At the r2SCAN+rVV10 level, La5SnSb4 in I4/m, no. 87 shows an energy above hull of 62 meV/atom, a cohesive energy of 4.92 eV/atom, a states at Fermi level of 0.49 per eV per atom, an unenhanced Sommerfeld coefficient of 11.5 mJ/(mol K²), a density of 6.20 g/cm³ and a formation energy with spin-orbit coupling of -1.352 eV/atom.

According to PET-OMAD-S (machine-learned potential), wurtzite InP in P63mc, no. 186 has an entropy at 298.15 K of 65.14 J/(mol K). In the lab, In0.5P0.5 (alloy, F-43m) shows a standard entropy of 31.38 J/(mol K) (298 K, handbook value).

According to r2SCAN+rVV10, harmonic, BaGeAs2 in I-42d, no. 122 has a ratio of the lowest phonon gap's upper edge to its lower (1 if there is no gap) by r2SCAN of 1.06, a zero-point energy by r2SCAN of 25.2 meV per atom and a vibrational entropy at 298 K by r2SCAN of 163.2 J/(mol K).

According to r²SCAN, SnP2O7 in P-1, no. 2 has an isochoric heat capacity (50 K) of 22 J/(mol K), an isochoric heat capacity (100 K) of 61 J/(mol K), an isochoric heat capacity (200 K) of 119 J/(mol K), an isochoric heat capacity (298 K) of 156 J/(mol K), an isochoric heat capacity (600 K) of 211 J/(mol K) and an isochoric heat capacity (1000 K) of 233 J/(mol K).

At the r²SCAN level, Nb4SiC2 in Cmcm, no. 63 shows an energy above hull of 53 meV/atom, a cohesive energy of 7.18 eV/atom, a states at Fermi level of 0.36 per eV per atom, an unenhanced Sommerfeld coefficient of 5.88 mJ/(mol K²) and a density of 7.37 g/cm³.

According to r2SCAN+U, CaVF6 in P-1, no. 2 has a vibrational entropy (50 K) of 24.8 J/(mol K), a vibrational entropy (100 K) of 67.2 J/(mol K), a vibrational entropy (200 K) of 145.6 J/(mol K), a vibrational entropy (298 K) of 207.2 J/(mol K), a vibrational entropy (600 K) of 332.8 J/(mol K) and a vibrational entropy (1000 K) of 431.2 J/(mol K).

According to r²SCAN, bulk Au5Sn has a volume change on forming from the elements of -4.27 %, a heat of formation of -16.14 kJ/mol and an energy above competing phases of 21.0 kJ/mol.

According to r²SCAN, Sc2CuAu in Fm-3m has an energy above hull of 7 meV/atom, a cohesive energy of 4.41 eV/atom, a states at Fermi level of 0.58 per eV per atom, an unenhanced Sommerfeld coefficient of 5.44 mJ/(mol K²), a density of 7.97 g/cm³ and a formation energy with spin-orbit coupling of -0.595 eV/atom.